tetragonal HfZrTi2N4 [I-4m2] by DFT (PBEsol) → density of states within about 0.2 eV of the Fermi level 0.385 states/eV per atom, shear modulus (Hill average) 173.0 GPa, Young's modulus (Hill average) 430.4 GPa, elastic constant C11 601.3 GPa, elastic constant C12 121.8 GPa, elastic constant C13 120.4 GPa
rock-salt niobium carbide [Fm-3m], +3% (001) biaxial strain, out-of-plane dimension fixed by PBEsol+SOC → density of states within about 0.2 eV of the Fermi level 0.384 states/eV per atom, mean Fermi velocity 7.741 10⁵ m/s
Ni2C [I4/mcm] by DFT (PBE) (remark: doubtful) → density of states within about 0.2 eV of the Fermi level 0.434 states/eV per atom
orthorhombic Nb2GeS(010) surface [Imm2], 6.9 Å thick layer by DFT (PBEsol) → density of states within about 0.2 eV of the Fermi level 0.496 states/eV per atom
tetragonal HfZrCSi [P4/mmm] by r2SCAN meta-GGA → density of states within about 0.2 eV of the Fermi level 0.150 states/eV per atom, mean Fermi velocity 5.044 10⁵ m/s, shear modulus (Hill average) 99.57 GPa, Young's modulus (Hill average) 246.4 GPa, elastic constant C11 289.8 GPa, elastic constant C12 122.7 GPa
AlB2-type titanium diboride [P6/mmm] by DFT (PBEsol) → density of states within about 0.2 eV of the Fermi level 0.125 states/eV per atom, shear modulus (Hill average) 269.6 GPa, Young's modulus (Hill average) 604.2 GPa, elastic constant C11 675.9 GPa, elastic constant C12 71.19 GPa, elastic constant C13 110.8 GPa; vs expt.: shear modulus 249 GPa (ceramic), Young's modulus 540 GPa (ceramic, hot pressed), C11 690 GPa (hexagonal, single crystal, 298 K), C12 48.98 GPa (single crystal, 300 K), C13 93 GPa (single crystal, dynamic resonance)
B2 YAu by DFT (PBE) → density of states within about 0.2 eV of the Fermi level 0.609 states/eV per atom, mean Fermi velocity 6.013 10⁵ m/s, Drude plasma energy (mean over directions) 5.313 eV, resistivity times mean free path, ρλ (mean over directions) 12.27 10⁻¹⁶ Ω m²
hexagonal WMoSb2(11-20) surface [P-6m2], 7.1 Å thick layer by DFT (PBE) → density of states within about 0.2 eV of the Fermi level 0.713 states/eV per atom
trigonal TiTaN [P3m1], cell parameters taken from TiWN by DFT-LDA → density of states within about 0.2 eV of the Fermi level 0.257 states/eV per atom, mean Fermi velocity 3.921 10⁵ m/s
tetragonal ZrWTi2C4 [I-4m2] by DFT (PBE) → density of states within about 0.2 eV of the Fermi level 0.317 states/eV per atom
hcp Mg [P63/mmc] by DFT (PBE) → density of states within about 0.2 eV of the Fermi level 0.432 states/eV per atom, Drude plasma energy (mean over directions) 7.774 eV, Drude plasma energy (in the basal plane) 7.597 eV, Drude plasma energy (along c) 8.117 eV, resistivity times mean free path, ρλ (mean over directions) 9.355 10⁻¹⁶ Ω m², resistivity times mean free path, ρλ (in the basal plane) 9.639 10⁻¹⁶ Ω m²
B2 cobalt aluminide, biaxially strained by -1.5% in the (001) plane by r2SCAN meta-GGA → density of states within about 0.2 eV of the Fermi level 0.358 states/eV per atom, mean Fermi velocity 2.915 10⁵ m/s, Drude plasma energy (mean over directions) 3.852 eV, Drude plasma energy (in the basal plane) 3.746 eV, Drude plasma energy (along c) 4.057 eV, resistivity times mean free path, ρλ (mean over directions) 18.91 10⁻¹⁶ Ω m²
LuNiBC [P4/nmm] by DFT (PBE) → density of states within about 0.2 eV of the Fermi level 0.193 states/eV per atom
tetragonal ZrMoC [I4_1md], cell parameters taken from TiMoC by r2SCAN meta-GGA → density of states within about 0.2 eV of the Fermi level 0.498 states/eV per atom, Drude plasma energy (mean over directions) 3.300 eV, Drude plasma energy (in the basal plane) 3.673 eV, Drude plasma energy (along c) 2.388 eV, resistivity times mean free path, ρλ (mean over directions) 17.95 10⁻¹⁶ Ω m², resistivity times mean free path, ρλ (in the basal plane) 15.18 10⁻¹⁶ Ω m²
L12 scandium trialuminide by PBE+D2 → density of states within about 0.2 eV of the Fermi level 0.323 states/eV per atom, mean Fermi velocity 7.255 10⁵ m/s
tetragonal BaZn2P2 [I4/mmm] by SCAN → density of states within about 0.2 eV of the Fermi level 0.021 states/eV per atom
vanadium disulfide, 2D sheet by DFT (PBEsol) → density of states within about 0.2 eV of the Fermi level 0.633 states/eV per atom, spin polarisation near the Fermi level -15.10 %, largest spin moment on one atom 0.599 μB
hexagonal Ti2AlB [P6_3/mmc] by BLYP → density of states within about 0.2 eV of the Fermi level 0.692 states/eV per atom
orthorhombic InCuO [Cmme] by r2SCAN+D3(BJ) (remark: doubtful) → density of states within about 0.2 eV of the Fermi level 0.107 states/eV per atom
orthorhombic titanium monosilicide [Cmmm] by DFT-LDA → density of states within about 0.2 eV of the Fermi level 0.539 states/eV per atom
CsCl-type HfRu by DFT (PBEsol) → density of states within about 0.2 eV of the Fermi level 0.229 states/eV per atom, mean Fermi velocity 7.250 10⁵ m/s, Drude plasma energy (mean over directions) 4.398 eV, resistivity times mean free path, ρλ (mean over directions) 20.98 10⁻¹⁶ Ω m²
tetragonal TiCu [P4/mmm], cell parameters taken from TiAl by PW91 → density of states within about 0.2 eV of the Fermi level 1.448 states/eV per atom, mean Fermi velocity 3.375 10⁵ m/s